{"compound": "Ba2FeO4", "space_group": "Cmce, No. 64", "method": "PBEsol+U", "electronic part of the relative permittivity (εel)": 7.61, "min ω_opt(Γ) [1/cm]": 86, "highest Γ-point phonon frequency including LO–TO splitting [1/cm]": 578}
{"compound": "InAlO3", "space_group": "R3m, No. 160", "method": "r2SCAN meta-GGA", "electronic part of the relative permittivity (εel)": 3.67, "wavenumber of the softest optical phonon [1/cm]": 188, "highest Γ-point phonon frequency including LO–TO splitting [1/cm]": 769, "summed width of the hyperbolic frequency windows [1/cm]": 255}
{"compound": "Cs2In2(Te4O10)(TeO3)2", "space_group": "P-1", "method": "HSE06 hybrid DFT", "electronic part of the relative permittivity (εel)": 3.26, "min ω_opt(Γ) [1/cm]": 25, "highest Γ-point phonon frequency including LO–TO splitting [1/cm]": 820}
{"compound": "CuAuH2S2", "space_group": "Cmme", "method": "r2SCAN meta-GGA", "electronic part of the relative permittivity (εel)": 5.69}
{"compound": "IBr (iodine monobromide)", "space_group": "Cmcm, No. 63", "method": "r2SCAN meta-GGA", "electronic part of the relative permittivity (εel)": 5.93}
{"compound": "GeBr2 (germanium dibromide)", "space_group": "Pnma, No. 62", "method": "r2SCAN meta-GGA", "electronic part of the relative permittivity (εel)": 4.47, "min ω_opt(Γ) [1/cm]": 14, "highest Γ-point phonon frequency including LO–TO splitting [1/cm]": 241}
{"compound": "NaMoO3F", "space_group": "Pc, No. 7", "method": "HSE06 hybrid DFT", "electronic part of the relative permittivity (εel)": 3.01, "min ω_opt(Γ) [1/cm]": -49, "highest Γ-point phonon frequency including LO–TO splitting [1/cm]": 1025}
{"compound": "LiZn2Cl5", "space_group": "P21, No. 4", "method": "r2SCAN meta-GGA", "electronic part of the relative permittivity (εel)": 2.84}
{"compound": "MgS2O7 (magnesium pyrosulfate)", "space_group": "P-1, No. 2", "method": "r2SCAN meta-GGA", "electronic part of the relative permittivity (εel)": 2.27}
{"compound": "SrBiO2Cl", "space_group": "Cmcm, No. 63", "method": "HSE06 hybrid DFT", "electronic part of the relative permittivity (εel)": 3.71, "min ω_opt(Γ) [1/cm]": 68, "highest Γ-point phonon frequency including LO–TO splitting [1/cm]": 610}
{"compound": "TiO2 (titanium dioxide)", "space_group": "Pnma, No. 62", "observed": "TiO2 (rutile, P42/mnm): electronic permittivity 7.3 (square of refractive index)", "method": "r2SCAN meta-GGA", "electronic part of the relative permittivity (εel)": 6.68, "min ω_opt(Γ) [1/cm]": 60, "highest Γ-point phonon frequency including LO–TO splitting [1/cm]": 801, "mean wavenumber of the polar vibrational modes [1/cm]": 270}
{"compound": "NaTlSe2", "space_group": "R-3m", "method": "r2SCAN meta-GGA", "electronic part of the relative permittivity (εel)": 8.92, "wavenumber of the softest optical phonon [1/cm]": 51, "highest Γ-point phonon frequency including LO–TO splitting [1/cm]": 199, "⟨Z*⟩(Tl) [e]": 3.68, "maximum refractive index n over all polarization directions": 3.19}
{"compound": "Li2YIO6", "space_group": "R-3, No. 148", "method": "r2SCAN meta-GGA", "electronic part of the relative permittivity (εel)": 3.40, "min ω_opt(Γ) [1/cm]": 162, "highest Γ-point phonon frequency including LO–TO splitting [1/cm]": 815, "mean wavenumber of the polar vibrational modes [1/cm]": 205}
{"compound": "Sc2WO6", "space_group": "P212121, No. 19", "method": "r2SCAN meta-GGA", "electronic part of the relative permittivity (εel)": 4.87, "min ω_opt(Γ) [1/cm]": 56, "highest Γ-point phonon frequency including LO–TO splitting [1/cm]": 846, "mean wavenumber of the polar vibrational modes [1/cm]": 236}
{"compound": "La2Zr3O9", "space_group": "P-1, No. 2", "method": "r2SCAN meta-GGA", "electronic part of the relative permittivity (εel)": 4.66, "min ω_opt(Γ) [1/cm]": 84, "highest Γ-point phonon frequency including LO–TO splitting [1/cm]": 742, "mean wavenumber of the polar vibrational modes [1/cm]": 198}
{"compound": "KSc2AsS2", "space_group": "P-3m1, No. 164", "method": "r2SCAN meta-GGA", "electronic part of the relative permittivity (εel)": 8.10, "wavenumber of the softest optical phonon [1/cm]": 105, "highest Γ-point phonon frequency including LO–TO splitting [1/cm]": 348, "maximum refractive index n over all polarization directions": 3.08, "largest principal value of Z*(Sc) [e]": 4.38}
{"compound": "KNa2(IO3)3", "space_group": "P3c1", "method": "r2SCAN meta-GGA", "electronic part of the relative permittivity (εel)": 3.24, "min ω_opt(Γ) [1/cm]": 40, "highest Γ-point phonon frequency including LO–TO splitting [1/cm]": 818, "mean wavenumber of the polar vibrational modes [1/cm]": 125}
{"compound": "Cs3Ta(O2)4", "space_group": "I-42m", "method": "r2SCAN meta-GGA", "electronic part of the relative permittivity (εel)": 2.76, "min ω_opt(Γ) [1/cm]": 40, "highest Γ-point phonon frequency including LO–TO splitting [1/cm]": 898}
{"compound": "RbNi2Se3", "space_group": "R-3m, No. 166", "method": "r2SCAN meta-GGA", "electronic part of the relative permittivity (εel)": 12.47, "wavenumber of the softest optical phonon [1/cm]": 48, "highest Γ-point phonon frequency including LO–TO splitting [1/cm]": 293, "maximum refractive index n over all polarization directions": 4.04, "⟨Z*⟩(Ni) [e]": 0.31}
{"compound": "rock-salt thallium bromide", "space_group": "Fm-3m, No. 225", "observed": "TlBr (Pm-3m): electronic permittivity 5.34 (290 K)", "method": "r2SCAN meta-GGA", "electronic part of the relative permittivity (εel)": 4.72}
{"compound": "ZrV2O6Cl2", "space_group": "P-3m1, No. 164", "method": "r2SCAN meta-GGA", "electronic part of the relative permittivity (εel)": 3.88, "wavenumber of the softest optical phonon [1/cm]": 76, "highest Γ-point phonon frequency including LO–TO splitting [1/cm]": 1009, "maximum refractive index n over all polarization directions": 1.98, "largest principal value of Z*(Zr) [e]": 8.41}
{"compound": "double perovskite lanthanum magnesium titanate", "method": "r2SCAN meta-GGA", "electronic part of the relative permittivity (εel)": 4.81, "min ω_opt(Γ) [1/cm]": 86, "highest Γ-point phonon frequency including LO–TO splitting [1/cm]": 711, "wavenumber of the lowest infrared-active vibration [1/cm]": 98, "birefringence in the static limit": 0.28}
{"compound": "SrCaIBr3", "space_group": "Pc, No. 7", "method": "r2SCAN meta-GGA", "electronic part of the relative permittivity (εel)": 3.43}
{"compound": "LiAlF4 (lithium tetrafluoroaluminate)", "space_group": "I-4, No. 82", "method": "r2SCAN meta-GGA", "electronic part of the relative permittivity (εel)": 1.45}
{"compound": "NaLuO2", "space_group": "R-3m, No. 166", "method": "HSE06 hybrid DFT", "electronic part of the relative permittivity (εel)": 3.24, "min ω_opt(Γ) [1/cm]": 129, "highest Γ-point phonon frequency including LO–TO splitting [1/cm]": 561}
{"compound": "Ra2LaI2Br5", "space_group": "P21/m, No. 11", "method": "r2SCAN meta-GGA", "electronic part of the relative permittivity (εel)": 3.90}
{"compound": "LiAuAs2I8", "space_group": "C2, No. 5", "method": "r2SCAN meta-GGA", "electronic part of the relative permittivity (εel)": 5.56, "min ω_opt(Γ) [1/cm]": 15, "highest Γ-point phonon frequency including LO–TO splitting [1/cm]": 246}
{"compound": "Ca3Ta4O12F2", "space_group": "R-3m, No. 166", "method": "HSE06 hybrid DFT", "electronic part of the relative permittivity (εel)": 3.85, "min ω_opt(Γ) [1/cm]": -18, "highest Γ-point phonon frequency including LO–TO splitting [1/cm]": 923}
{"compound": "Cu3TaTe2Se2", "space_group": "Cmm2, No. 35", "method": "r2SCAN meta-GGA", "electronic part of the relative permittivity (εel)": 7.52, "min ω_opt(Γ) [1/cm]": 67, "highest Γ-point phonon frequency including LO–TO splitting [1/cm]": 279, "Pekar factor 1/ε∞ − 1/ε_0": 0.0048}
{"compound": "LiCuZrS3", "space_group": "Cm, No. 8", "method": "r2SCAN meta-GGA", "electronic part of the relative permittivity (εel)": 8.91}
{"compound": "NaDyTi2O6", "space_group": "Pmc21, No. 26", "method": "r2SCAN meta-GGA", "electronic part of the relative permittivity (εel)": 5.28, "min ω_opt(Γ) [1/cm]": 114, "highest Γ-point phonon frequency including LO–TO splitting [1/cm]": 865, "mean wavenumber of the polar vibrational modes [1/cm]": 186}
{"compound": "NaPbP", "space_group": "P63mc, No. 186", "method": "r2SCAN meta-GGA", "electronic part of the relative permittivity (εel)": 10.30, "wavenumber of the softest optical phonon [1/cm]": 26, "highest Γ-point phonon frequency including LO–TO splitting [1/cm]": 288, "vibrational frequency of sodium moving in phase with its own copies [1/cm]": 137}